compound & space group & system & functional & remark & result & measured \\
\hline
Ir2Si & Fm-3m & - & HSEsol & - & electronic DOS in a window of about ±0.2 eV centered on the Fermi energy 0.609 states/eV per atom; average electron speed at the Fermi level 8.252 10⁵ m/s & - \\
Sc2MgB6 & P6/mmm, hexagonal & (10-10) face, film thickness 18.6 Å & vdW-DF-cx & - & electronic DOS in a window of about ±0.2 eV centered on the Fermi energy 0.230 states/eV per atom & - \\
In2AgAu & Pm, monoclinic & - & r2SCAN meta-GGA & - & electronic DOS in a window of about ±0.2 eV centered on the Fermi energy 0.283 states/eV per atom; average electron speed at the Fermi level 11.33 10⁵ m/s; Drude plasma energy ħω_p averaged over directions 7.523 eV; direction-averaged ρλ 11.20 10⁻¹⁶ Ω m² & - \\
ordered SrNiRuSi1.5Ge0.5 & C2, monoclinic & - & HSE06 hybrid DFT & - & electronic DOS in a window of about ±0.2 eV centered on the Fermi energy 0.242 states/eV per atom & - \\
Hf3Se2 & I4/mmm, tetragonal & - & rev-vdW-DF2 & - & electronic DOS in a window of about ±0.2 eV centered on the Fermi energy 0.335 states/eV per atom & - \\
Cu3Pd5 & P4/mmm, tetragonal & - & BLYP & - & electronic DOS in a window of about ±0.2 eV centered on the Fermi energy 0.975 states/eV per atom & - \\
Bi2InAu2Ag & P-4m2, tetragonal & lattice parameters set to AgAu2InSb2 values & TM & - & electronic DOS in a window of about ±0.2 eV centered on the Fermi energy 0.351 states/eV per atom & - \\
sodium nickelate & P2_1/c, monoclinic & - & DFT (PBEsol) & - & electronic DOS in a window of about ±0.2 eV centered on the Fermi energy 0.199 states/eV per atom; spin polarisation in the vicinity of the Fermi level 94.70 %; highest spin moment of any atom 0.721 Bohr magnetons & NaNiO2 (monoclinic Jahn-Teller distorted layered structure, C2/m): ordered moment 1 μB (powder, for Ni, neutron diffraction) \\
Sc2Ru4BCSi2 & Amm2 & on the lattice of Sc2Co4BCSi2 & r2SCAN meta-GGA & - & electronic DOS in a window of about ±0.2 eV centered on the Fermi energy 0.497 states/eV per atom & - \\
Ge3C & P-4m2, tetragonal & - & HSE06 hybrid DFT & - & electronic DOS in a window of about ±0.2 eV centered on the Fermi energy 0.022 states/eV per atom & - \\
LaSn2Ge2 & P-3m1 & - & r2SCAN meta-GGA & - & electronic DOS in a window of about ±0.2 eV centered on the Fermi energy 0.546 states/eV per atom; Drude plasma energy ħω_p averaged over directions 4.700 eV; in-plane Drude plasma frequency 4.957 eV; unscreened plasma frequency along c 4.140 eV; direction-averaged ρλ 14.99 10⁻¹⁶ Ω m²; resistivity–mean free path product in the basal plane 13.22 10⁻¹⁶ Ω m² & - \\
ZrPd6Sb & P4/mmm & - & optB88-vdW & - & electronic DOS in a window of about ±0.2 eV centered on the Fermi energy 0.498 states/eV per atom & - \\
K & Im-3m & -1% biaxial strain in the (001) plane & r2SCAN meta-GGA & - & electronic DOS in a window of about ±0.2 eV centered on the Fermi energy 0.707 states/eV per atom; average electron speed at the Fermi level 8.889 10⁵ m/s; Drude plasma energy ħω_p averaged over directions 4.248 eV; in-plane Drude plasma frequency 4.250 eV; unscreened plasma frequency along c 4.245 eV; direction-averaged ρλ 22.86 10⁻¹⁶ Ω m² & unstrained K (Im-3m): plasma energy 3.94 eV (from optical plasma edge, core polarisation neglected), plasma energy 3.9 eV \\
CuCo2Nb & P4/mmm, tetragonal & lattice parameters set to NbRh2Cu values & PBEsol+SOC & - & electronic DOS in a window of about ±0.2 eV centered on the Fermi energy 0.280 states/eV per atom; highest spin moment of any atom 0.000 Bohr magnetons & - \\
SnAgSr & P6_3/mmc, hexagonal & - & rev-vdW-DF2 & doubtful & electronic DOS in a window of about ±0.2 eV centered on the Fermi energy 0.730 states/eV per atom & - \\
MnPd2Sn & Fm-3m & - & r²SCAN+rVV10 & - & electronic DOS in a window of about ±0.2 eV centered on the Fermi energy 0.373 states/eV per atom; average electron speed at the Fermi level 8.411 10⁵ m/s; spin polarisation in the vicinity of the Fermi level -9.72 %; highest spin moment of any atom 4.270 Bohr magnetons & ordered moment 4.2 μB (for Mn) \\
TaRh2Ni & I4/mmm & (100) surface, 5.8 Å film & mBEEF & - & electronic DOS in a window of about ±0.2 eV centered on the Fermi energy 0.866 states/eV per atom & - \\
RuIr2Si2 & P-3m1 & - & r2SCAN meta-GGA & - & electronic DOS in a window of about ±0.2 eV centered on the Fermi energy 0.509 states/eV per atom; G_VRH 108.1 GPa; VRH-averaged elastic modulus E 283.9 GPa; C11 418.0 GPa; C12 183.5 GPa; C13 198.1 GPa & - \\
Al2PtIrMg4 & P-6m2, hexagonal & +2% (0001) biaxial strain, out-of-plane dimension fixed & DFT (PBEsol) & - & electronic DOS in a window of about ±0.2 eV centered on the Fermi energy 0.492 states/eV per atom; mean in-plane stress σ_∥ (positive = tensile) 4.973 GPa & - \\
Ti5Sb & Cmmm, orthorhombic & - & r²SCAN+SOC & - & electronic DOS in a window of about ±0.2 eV centered on the Fermi energy 1.073 states/eV per atom & - \\
Pb2ZnPt2 & P-3m1, trigonal & - & HSE06 hybrid DFT & - & electronic DOS in a window of about ±0.2 eV centered on the Fermi energy 0.356 states/eV per atom & - \\
Mg4Pt3Al & P4/mmm & - & r²SCAN-L & - & electronic DOS in a window of about ±0.2 eV centered on the Fermi energy 0.321 states/eV per atom & - \\
Cu4CaP2 & R-3m, rhombohedral & - & HISS & - & electronic DOS in a window of about ±0.2 eV centered on the Fermi energy 0.078 states/eV per atom & - \\
In2Te & C2/m, monoclinic & under biaxial strain of -3% in the (001) plane & DFT (PBEsol) & - & electronic DOS in a window of about ±0.2 eV centered on the Fermi energy 0.327 states/eV per atom; E_strain 10.32 meV atom⁻¹; mean in-plane stress σ_∥ (positive = tensile) -1.627 GPa & - \\
InPd2Ca2 & Immm, orthorhombic & lattice parameters set to Ca2Pd2Ag values & HSE06 hybrid DFT & - & electronic DOS in a window of about ±0.2 eV centered on the Fermi energy 0.429 states/eV per atom & - \\
CuSc2GeO5 & P3m1, trigonal & - & r²SCAN+rVV10 & - & electronic DOS in a window of about ±0.2 eV centered on the Fermi energy 0.264 states/eV per atom; spin polarisation in the vicinity of the Fermi level -53.75 %; highest spin moment of any atom 0.401 Bohr magnetons & - \\
AlLa3O & Pm-3m, cubic & - & DFT (PBEsol) & doubtful & electronic DOS in a window of about ±0.2 eV centered on the Fermi energy 0.627 states/eV per atom & - \\
Al3CuAgNiZr3 & P-6, hexagonal & - & SCAN & - & electronic DOS in a window of about ±0.2 eV centered on the Fermi energy 0.469 states/eV per atom & - \\
IrLaSbO6 & P312, trigonal & under biaxial strain of -1.5% in the (0001) plane & vdW-DF2 & - & electronic DOS in a window of about ±0.2 eV centered on the Fermi energy 0.561 states/eV per atom; spin polarisation in the vicinity of the Fermi level -82.00 %; highest spin moment of any atom 0.590 Bohr magnetons & - \\
BiAuCa & P6_3mc, hexagonal & under biaxial strain of +1.5% in the (0001) plane & optB86b-vdW & - & electronic DOS in a window of about ±0.2 eV centered on the Fermi energy 0.161 states/eV per atom; E_strain 4.801 meV atom⁻¹; mean in-plane stress σ_∥ (positive = tensile) 1.929 GPa & - \\
Ta2PdSi2 & Immm & on the lattice of Zr2PdSi2 & r²SCAN+SOC & - & electronic DOS in a window of about ±0.2 eV centered on the Fermi energy 0.257 states/eV per atom & - \\
RhCs2Br5 & P4/mmm, tetragonal & lattice parameters set to Cs2RhCl5 values & WC & doubtful & electronic DOS in a window of about ±0.2 eV centered on the Fermi energy 0.732 states/eV per atom & - \\